DFT results

## cubic CaMnH<sub>3</sub> in Pm-3m
r2SCAN results
formation energy: -0.32 eV per atom

## alpha-GeSe
r2SCAN+rVV10 results
barrier to sliding: 6.22 meV/Å²

## YbMnB4 in P4/mmm
r2SCAN results
volume: 10.5 Å³ per atom

## rhombohedral TlBiS<sub>2</sub> in R-3m
PBEsol results
volume: 26.1 Å³ per atom
expt.: volume 26.59 Å³/atom (295 K, diffraction)

## defect chalcopyrite CdAl<sub>2</sub>Te<sub>4</sub>
PBEsol results
net magnetic moment: 0.00 μB per atom

## cubic TaMo in Pm-3m
PBEsol results
volume: 16.3 Å³ per atom

## CsAsSe2 in Cm
HSE06 results
computed least direct gap: 2.40 eV
density: 3.30 g/cm³

## trigonal CdMnSSe in P3m1, magnetic ordering: ferromagnetic
PBE+D2 results
net magnetic moment: 1.25 μB per atom

## ZnTe, (001) biaxial strain, ε = -0.5%
PBEsol results
remark: doubtful
strain normal to the (001) plane: 0.578 %

## monoclinic CuMnMoO<sub>5</sub> in C2/c
r2SCAN+U results
density: 4.67 g/cm³

## Cs₂HgGeO₄ in C2
r2SCAN+rVV10 results
bulk modulus: 51 GPa

## Ba2TmNbO6 in I4/m
PBE results
density: 6.97 g/cm³
energy above competing phases: -47 meV/atom